DFT results

According to r2SCAN, Cu8Zn in I4/mmm has a bulk modulus B0 of 157 GPa.
At the r2SCAN level, Sr2Sc2O5 in C2/m (remark: without LO-TO splitting) shows a top zone-centre optical mode of 610 cm-1.
At the r2SCAN level, gallium niobate (GaNbO4) in I41md shows a stiffness matrix element C11 of 424 GPa, a stiffness matrix element C12 of 51.7 GPa, a stiffness matrix element C13 of 162 GPa, a stiffness matrix element C33 of 417 GPa, a stiffness matrix element C44 of 91.7 GPa and a stiffness matrix element C66 of 50.1 GPa.
According to a hybrid's calculation of manganese's light (HSE06 ΔSCF on r2SCAN+U's structure, scaled to measurement), CdZn2S3 in Cmc21 has an Eem(Mn²⁺) of 2.204 eV.
At the r2SCAN+U level, MgCrF6 in R-3 shows a centroid of the Mg-projected phonon DOS of 324 cm-1, a centroid of the Cr-projected phonon DOS of 389 cm-1 and a centroid of the F-projected phonon DOS of 315 cm-1.
According to HSE06, AcRhPbO in P4/nmm has a theoretical bandgap energy of 0.00 eV.
At the r2SCAN+U+rVV10 level, KPbCuBr5 in C2/c shows a zz component of the Cu electric-field-gradient tensor in its principal axis system of -13.2 ×10²¹ V/m², a ηQ(Cu) of 0.04, a magnitude of CQ(Cu) of 70.1 MHz and a highest ν_NQR(Cu) of 35.0 MHz.
According to r2SCAN, HfRh3Ga2 in P-3m1 has a 450 nm reflectance of 40 %, a 550 nm reflectance of 43 %, a 633 nm reflectance of 45 % and a 650 nm reflectance of 45 %.
According to r2SCAN, SrIrZn2Ga in P4/mmm has a bare plasma frequency ωpl of 2.68 eV, an rms band velocity at the Fermi level of 3.92 ×10⁵ m/s, a λ × ρ0 of 33.6 ×10⁻¹⁶ Ω m², a lowest plasma frequency ωp of 2.62 eV, a Drude plasma energy (maximum over directions) of 2.81 eV and a product of resistivity and electron mean free path along the most favourable axis of 31.4 ×10⁻¹⁶ Ω m².
At the MACE-MPA-0 (machine-learned potential) level, PtAu2Cu4 in I4/mmm shows an enthalpy of formation of -0.01 eV atom⁻¹.
According to HSE12, TaPdGeSi in Pmn21 has a volume of 15.9 A^3/atom.
At the r2SCAN level, CoCu2Ni2 in I4mm shows a volume of 10.9 A^3/atom.
According to r2SCAN, LaBi3O4Cl4 in Amm2 has a n(Bi 6p) per atom summed over filled states of 1.3, a VBM-referenced center of mass of the occupied Bi 6p partial DOS of -3.12 eV, a n(O 2p) per atom summed over filled states of 4.9, a VBM-referenced center of mass of the occupied O 2p partial DOS of -2.15 eV, a n(Cl 3p) per atom summed over filled states of 5.5 and a VBM-referenced center of mass of the occupied Cl 3p partial DOS of -1.49 eV.
At the r2SCAN+rVV10 level, Ba2CaIn2As4 in C2/m shows a n(Ba 5p) per atom summed over filled states of 6.0, a VBM-referenced center of mass of the occupied Ba 5p partial DOS of -13.76 eV, a n(In 5s) per atom summed over filled states of 1.1, a VBM-referenced center of mass of the occupied In 5s partial DOS of -6.42 eV, a n(In 5p) per atom summed over filled states of 1.8 and a n(As 4s) per atom summed over filled states of 1.7.
At the r2SCAN level, BiMgO3 in R-3 shows a static εr of 21.8.
At the r2SCAN level, Y2NiIr in Amm2 shows a ρλ figure of merit along the worst transport axis of 24.3 ×10⁻¹⁶ Ω m².